Computed values

tetragonal SrAg2Al2 [P4/nmm]
functional: r2SCAN meta-GGA
states at the Fermi level: 0.46 per eV per atom

tetragonal MgCd6ZnS8 [P-42m], 2 GPa
functional: PET-OMat-S (machine-learned potential)
volume: 24.1 Å³ per atom

monoclinic Zn2MnTe3 [Cc]
functional: r2SCAN+rVV10
elastic constant (C44): 16.8 GPa
elastic constant (C55): 17.0 GPa
elastic constant (C66): 21.4 GPa
elastic constant (C15): 6.6 GPa
elastic constant (C25): -6.0 GPa
elastic constant (C35): 0.2 GPa

monoclinic NaSr2InAs2Te [C2/m]
functional: r2SCAN+rVV10
net moment: 0.00 μB per atom

trigonal Mg3IrCu2 [P-3m1]
functional: r2SCAN meta-GGA
resistivity times mean free path along worst axis: 15.2 ×10⁻¹⁶ Ω m²

tetragonal HfHg [P4/nmm]
functional: r2SCAN meta-GGA
density: 14.36 g/cm³
energy above competing phases: 44 meV/atom
cohesive energy: 3.49 eV/atom
states at Fermi level: 0.62 per eV per atom

Ba3MnN3 [P63/m], (0001) surface, 13.6 Å film
functional: HSE06 hybrid DFT
remark: doubtful: it includes the strain energy of another functional's geometry
surface energy: 0.39 J/m²

t-ZrO2 (001) on BeSe (100), coincidence cell 2
functional: r2SCAN+rVV10
work of separation: 2.05 J/m²
shortest distance across: 1.62 Å
interface dipole: -0.875 eV

Ni8PdAuSn2 [P-1], at 7.5 GPa
functional: r2SCAN meta-GGA
longest distance from Au to its first shell of neighbours: 2.712 Å
change in volume: -3.593 %

rhombohedral CuGaTe2 [R3m]
functional: r2SCAN+rVV10
states at Fermi level with spin-orbit coupling: 0.15 per eV per atom

orthorhombic Cs2RbInP2 [Ibam], Ba at the Rb position, at the chemical potential limit most favorable to the defect
functional: r2SCAN+rVV10 with HSE06 band edges
formation energy with Fermi level at valence band top (charge +1): -0.45 eV
formation energy with Fermi level at valence band top (charge 0): 1.09 eV

tetragonal CoPd2Zn [P4mm], (001)-plane biaxial strain: -0.75%
functional: GGA-PBEsol
orbital moment of the most magnetic element: 0.085 μB
energy relative to the unstrained cell: 0.479 meV/atom
mean in-plane stress, positive in tension: -0.907 GPa

orthorhombic Na2SeO4 [Fddd], electrons as charge carriers
functional: HSE06 + spin-orbit coupling
highest power factor over relaxation time (300 K): 3.0 ×10¹⁰ W/(m K² s)
highest power factor over relaxation time (600 K): 8.2 ×10¹⁰ W/(m K² s)
highest power factor over relaxation time (900 K): 15 ×10¹⁰ W/(m K² s)

tetragonal LiO [P4_2/mnm], 5 GPa
functional: HSE06 hybrid DFT
theoretical smallest direct gap: 5.998 eV
measured: LiO (P63/mmc) at ambient pressure: optical gap 3.0 eV (powder, 295 K, UV/Vis diffuse reflectance)

TiV2MoN2 [Imm2]
functional: GGA-PBEsol
density of states within about 0.4 eV of the Fermi level: 0.711 states/eV per atom

monoclinic BaPd2Se4(0 0 1) surface [P2_1/m], BaSe-terminated, with Se beneath
functional: r2SCAN+rVV10
theoretical gap at face: 0.68 eV